First-principles data

orthorhombic ordered FrI₀.₈Cl₀.₂ (space group Immm) by r2SCAN+rVV10 => mean atomic volume 56.4 Å³/atom
CrGa4Ge (space group C2/m) by r²SCAN => mean atomic volume 18.6 Å³/atom
tetragonal ordered Sc₃ZnAl₁.₅In₀.₅ (space group I4mm) by PET-MAD-S 1.6 (machine-learned potential) => mean atomic volume 19.6 Å³/atom
Zr2CoSi2 (space group C2/m), -1% uniaxial strain along [100] by GAM => mean atomic volume 15.1 Å³/atom
Nb3GaSi (space group Cmmm) by r²SCAN => mean atomic volume 16.3 Å³/atom
TaNb5V4 (space group Amm2) by PET-MAD-S 1.6 (machine-learned potential) => mean atomic volume 16.4 Å³/atom
orthorhombic Ca₅ScZn₆ (space group Cmmm) by r²SCAN => mean atomic volume 23.2 Å³/atom
cubic Mo₃Os₂C (space group P4₁32) by r²SCAN => mean atomic volume 13.4 Å³/atom
rhombohedral Mn₂Ni₃ (space group R-3m), -1.2% biaxial strain in the (10-10) plane by PET-OMat-S (machine-learned potential) => mean atomic volume 10.6 Å³/atom
Rb5NbO4F2 (space group Amm2) by r²SCAN => mean atomic volume 22.7 Å³/atom
hexagonal YNbN₂ (space group P6₃/mmc) by r²SCAN => mean atomic volume 12.2 Å³/atom
hexagonal Ca₃Mn(SO₄)₂(OH)₆·3H₂O (space group P6₃/mmc) by r2SCAN+U => mean atomic volume 9.6 Å³/atom; vs measured: Ca3MnH12S2O17 (P-62c): volume = 9.75 Å³/atom (293 K, diffraction)
monoclinic Cu₂GeSeS₂ (space group Cc) by SOGGA => mean atomic volume 18.7 Å³/atom
hexagonal BaCd₅ (space group P6/mmm) by DFT-LDA => mean atomic volume 24.0 Å³/atom
tetragonal MnPtCu₂ (space group I4/mmm) by r²SCAN => mean atomic volume 13.2 Å³/atom
monoclinic Mg₃Nb₂O₈ (space group C2/m) by MACE-MPA-0 (machine-learned potential) => mean atomic volume 12.4 Å³/atom
TiV3C2As2 (space group Cm) by PET-OMat-S (machine-learned potential) => mean atomic volume 12.3 Å³/atom
Mg3Pt5Be (space group P-62m) by r²SCAN => mean atomic volume 14.8 Å³/atom
monoclinic CsNa₂TlCl₄ (space group P2/m) by PET-OMat-S (machine-learned potential) => mean atomic volume 30.5 Å³/atom
orthorhombic KCu₂NbS₄ (space group Ama2) by HSE => mean atomic volume 24.5 Å³/atom
MgZrCuRh (space group P-42m) by r2SCAN+rVV10 => mean atomic volume 16.2 Å³/atom
monoclinic ordered Ba₀.₅Sr₀.₅NiSn (space group P2₁/m), 2 + 2 superlattice by SevenNet-0 (machine-learned potential) => mean atomic volume 26.7 Å³/atom
orthorhombic La₄Co₃Ge₈ (space group Pmm2) by r²SCAN => mean atomic volume 20.5 Å³/atom
monoclinic Hf₃Tl₂CN (space group P2₁/m) by r²SCAN => mean atomic volume 17.3 Å³/atom
monoclinic Rb₃Lu₂ScPo₆ (space group C2/m) by GGA-PBEsol (remark: doubtful: it relaxed to a cell whose proportions differ from the given one's by over 8%) => mean atomic volume 36.8 Å³/atom
monoclinic Li₃CeU₂Se₆ (space group C2/m) by r²SCAN => mean atomic volume 24.9 Å³/atom
NiCrTiS4 (space group Imma) by r²SCAN => mean atomic volume 17.1 Å³/atom
orthorhombic TaW₃Mo₄ (space group Pmmm), -0.75% biaxial strain in the (100) plane by HSE => mean atomic volume 15.7 Å³/atom
rhombohedral As₁₀Te₃ (space group R-3m) by r2SCAN+rVV10 => mean atomic volume 24.1 Å³/atom
trigonal Y₂ZrZn₃ (space group P-3m1) by r²SCAN => mean atomic volume 21.1 Å³/atom
monoclinic Ge₂P₃N (space group P2₁) by optB88-vdW => mean atomic volume 17.5 Å³/atom
zinc-blende BeS (space group F-43m), -1% uniaxial strain along [001] by M06-SX => mean atomic volume 14.2 Å³/atom